Simulation summary

When Ge (Fd-3m) is measured, the shear modulus is 56.4 GPa (isotropic-solid value), the Young's modulus is 128 GPa, the C11 is 128.35 GPa (single crystal, 298 K), the C12 is 48 GPa (diamond), the C44 is 67.1 GPa (single crystal, 298 K) and the Poisson's ratio is 0.28. germanium was studied in DFT-PBEsol, where its G_H equals 47.71 GPa, its VRH Young's modulus equals 115.7 GPa, its single-crystal elastic constant C11 equals 114.1 GPa, its single-crystal elastic constant C12 equals 43.64 GPa, its single-crystal elastic constant C44 equals 58.45 GPa and its ν (Hill average) equals 0.213.
Experimentally, Ti (P6/mmm) has a shear modulus of 60 GPa (polycrystal, resonant ultrasound), a Young's modulus of 152 GPa (polycrystal, resonant ultrasound), a C11 of 178.9 GPa (300 K, measured polycrystal stiffness), a C12 of 90.2 GPa (300 K, measured polycrystal stiffness), a C13 of 60.8 GPa (300 K, measured polycrystal stiffness) and a C33 of 228.4 GPa (300 K, measured polycrystal stiffness). Ti (P6/mmm) was studied in PET-OMAD-S (machine-learned potential), where its G_H equals 51.62 GPa, its VRH Young's modulus equals 132.5 GPa, its single-crystal elastic constant C11 equals 191.8 GPa, its single-crystal elastic constant C12 equals 78.25 GPa, its single-crystal elastic constant C13 equals 45.07 GPa and its single-crystal elastic constant C33 equals 197.4 GPa.
Within PET-OMAD-S (machine-learned potential), ThCr2Si2-type Ir2LaSi2 is found to have a G_H of 103.0 GPa, a VRH Young's modulus of 252.6 GPa, a single-crystal elastic constant C11 of 294.5 GPa, a single-crystal elastic constant C12 of 124.8 GPa, a single-crystal elastic constant C13 of 87.33 GPa and a single-crystal elastic constant C33 of 221.9 GPa.
Within DFT-PBEsol, aurous sulfide (Pn-3m) is found to have a G_H of 3.44 GPa, a VRH Young's modulus of 10.19 GPa, a single-crystal elastic constant C11 of 85.39 GPa, a single-crystal elastic constant C12 of 79.96 GPa and a single-crystal elastic constant C44 of 4.04 GPa.